layered LiCoO2 (R-3m), ε_[1-100] = +3.6%, uniaxial | r2SCAN | lowest ω_opt(Γ) (< 0 if imaginary): 199.1 cm-1 | isotropic average of the lattice thermal conductivity tensor at 300 K: 24.72 W m-1 K-1 | basal-plane (⊥ c) lattice thermal conductivity at T = 300 K: 33.56 W m-1 K-1 | lattice thermal conductivity parallel to c (300 K): 7.038 W m-1 K-1 | mean phonon thermal conductivity κ_ph at 300 K, excluding phonon-isotope scattering: 25.21 W m-1 K-1 [measured: unstrained LiCoO2 (R-3m): thermal conductivity 4 W/(m K) (polycrystal, 280 K, steady-state)]
In2AlSb3 (I-4m2), n-type carriers | HSE06 with spin–orbit coupling | Seebeck coefficient (1e+18 cm⁻³ doping, 300 K): -135 μV/K | Seebeck coefficient (1e+19 cm⁻³ doping, 300 K): -51 μV/K | Seebeck coefficient (1e+20 cm⁻³ doping, 300 K): -83 μV/K
Ca2O(OH)2 (P-3m1) | r2SCAN+rVV10 | energy above hull (E_hull): 29 meV/atom | cohesive energy (E_coh): 4.90 eV/atom | density: 2.64 g/cc
BaNi3As2 (C2/m) | r2SCAN | Ba 5d partial density of states at the Fermi level per eV per Ba atom: 0.49 | Ni 3d partial density of states at the Fermi level per eV per Ni atom: 0.97 | As 4s partial density of states at the Fermi level per eV per As atom: 0.034 | As 4p partial density of states at the Fermi level per eV per As atom: 0.50
Y5AuGa4 (P4/mmm) | r2SCAN | worst-axis resistivity scaling figure of merit ρ_0 × λ: 56.5 ×10⁻¹⁶ Ω m²
ScAlCO (P63mc), Zr_Sc center, defect formation energy minimized over growth conditions | r2SCAN with HSE06 band edges (remark: further charges may be stable) | defect formation enthalpy with the Fermi energy at midgap: 0.41 eV
PdAl2 (Fm-3m) | SCAN | density of electronic states g(E) within roughly 0.4 eV on either side of the Fermi level: 0.363 states/eV per atom
La2CuAg3 (Fmmm) | r2SCAN | plasma energy ħω_p: 4.40 eV | root mean square (RMS) electron velocity on the Fermi surface: 5.22 ×10⁵ m/s | electrical resistivity times electron MFP: 14.2 ×10⁻¹⁶ Ω m² | plasma frequency along the direction where it is lowest: 3.57 eV | largest intraband plasma frequency: 4.83 eV | product of bulk resistivity and mean free path (ρ_0λ) along the optimal axis: 12.0 ×10⁻¹⁶ Ω m²
K2CuNbSe4 (Fddd) | r2SCAN with spin–orbit coupling | valence-band spin-splitting energy: 0.00 meV | spin-splitting parameter α of the valence band: 0.00 eV Å | conduction-band spin splitting: 0.00 meV | coefficient α of the linear-in-k spin splitting in the conduction band: 0.00 eV Å
ZrNi3Ga2 (P63/mmc) | r2SCAN | magnitude of the Ga quadrupole coupling constant: 19.6 MHz | highest nuclear quadrupole resonance frequency of gallium: 9.78 MHz
KNaZnP2O7 (P21/c) | r2SCAN | mean atomic volume: 14.1 Å^3/atom
Nb2MoIr3Co6 (Pmmm), -2.4% biaxial strain parallel to (001) | PET-OMat-S (machine-learned potential) | mean atomic volume: 12.7 Å^3/atom
Au6ZnSb (P4/mmm) | r2SCAN | calculated E_g^SOC: 0.00 eV
BaAs2Te2Se6 (P-1) | r2SCAN+rVV10 | energy above hull (E_hull): 110 meV/atom | cohesive energy (E_coh): 3.12 eV/atom | density: 5.06 g/cc | E_form (SOC): -0.425 eV/atom
AlCrF6 (R-3) | r2SCAN+U | C15: -8.8 GPa
Cu3TaTe3S (R3m) | r2SCAN+rVV10 shifted to the HSE06 gap | long-wavelength index of refraction: 2.92 | high-frequency relative permittivity: 8.51 | n(589 nm): 3.37 | long-wavelength Δn: 0.140 | birefringence at 589 nm: 0.209 | E_onset (direct absorption, α = 1/μm): 2.44 eV
Hf3TaAl2C2 (P3m1) | r2SCAN | reflectivity at 450 nm: 44 % | reflectivity at 550 nm: 43 % | reflectivity at 633 nm: 46 % | reflectivity at 650 nm: 47 %
V6MnCo (Cmmm), at 10 GPa | HSE06 | density of electronic states g(E) within roughly 0.4 eV on either side of the Fermi level: 0.599 states/eV per atom
Pt6SnTe2 (I4mm) | r2SCAN | calculated band gap: 0.00 eV
beta-NaFeO2-type LiGaSe2 | r2SCAN | maximum longitudinal piezoelectric modulus e: 0.11 C/m² | maximum longitudinal piezoelectric strain coefficient: 2.4 pC/N | largest piezoelectric shear constant d: 6.2 pC/N | magnitude of the hydrostatic piezoelectric strain constant: 0.9 pC/N | max. longitudinal piezo voltage constant g: 33.2 mV m/N | maximum thickness-mode electromechanical coupling coefficient k_t²: 0.2 %
WGe2 (Pnma), n-type carriers | HSE06 with spin–orbit coupling | Seebeck coefficient (1e+18 cm⁻³ doping, 600 K): 8 μV/K | Seebeck coefficient (1e+19 cm⁻³ doping, 600 K): 7 μV/K | Seebeck coefficient (1e+20 cm⁻³ doping, 600 K): 2 μV/K | Seebeck coefficient (1e+21 cm⁻³ doping, 600 K): -40 μV/K
YScSb (I4/mmm) | r2SCAN+rVV10 | plasma energy ħω_p: 2.81 eV | root mean square (RMS) electron velocity on the Fermi surface: 3.03 ×10⁵ m/s | electrical resistivity times electron MFP: 20.3 ×10⁻¹⁶ Ω m² | plasma frequency along the direction where it is lowest: 2.19 eV | largest intraband plasma frequency: 3.07 eV | product of bulk resistivity and mean free path (ρ_0λ) along the optimal axis: 16.8 ×10⁻¹⁶ Ω m²
W0.25Mo0.75S2/tungsten diselenide van der Waals heterostructure | r2SCAN+rVV10 | interface binding energy: 17.69 meV/Å² | interlayer separation: 3.487 Å | potential step due to the interface dipole: 0.048 eV
Zr2Rh5GaB2 (P4/mbm) | r2SCAN | color coordinate L*: 76 | a* value: 1 | yellowness (b*): 6 | C*: 6
NiPSe3 (C2/m) | r2SCAN | mean-field transition temperature T_MF: 247 K | paramagnetic Curie–Weiss temperature: -166 K | maximum magnon velocity v_max: 47 km/s
Be2Ge2AsP3 (C2), As on P's site, site 4c at 0.25 0.26 0.77, in the growth that favours it most | r2SCAN with HSE06 band edges | E_f(q = 0, E_F = E_VBM): 0.05 eV
Ca5Bi3O12 (P-62m) | r2SCAN | DOS at E_F with SOC: 0.13 per eV per atom
Ba3P2Se8 (P21/c), K_Ba center, reduced coordinates (0.42, 0.52, 0.33), position 4e | r2SCAN+rVV10 with HSE06 band edges (remark: further charges may be stable) | trap level E_t − E_v (0/-1): 0.28 eV | trap depth E_c − E_t (0/-1): 1.76 eV
C13H14Br2 (P-1) | r2SCAN+rVV10 | band-gap shift per unit pressure: 6.5 meV/GPa | calculated band gap volume deformation potential: -0.06 eV | calculated rate of change of the minimum vertical gap with the natural logarithm of volume: 0.02 eV | bulk modulus B: 8.7 GPa
Li3Mg2Ni2RuO8 (Fmm2) | r2SCAN+U | highest magnetic moment on any atom: 1.66 Bohr magnetons | magnetic polarization J: 0.00 T | E(lowest non-FM order) − E(FM): -38.9 meV per magnetic atom
Fe5Pt6Cu (Cmmm) | r2SCAN with spin–orbit coupling | orbital moment per Cu atom (M ∥ c): 0.001 Bohr magnetons
film of cubic germanium(100) on cubic magnesium sulfide (100) | r2SCAN+rVV10 | ideal work of separation: 0.520 J/m2 | shortest interfacial contact distance: 2.51 Å | interface dipole potential step ΔV: 1.32 eV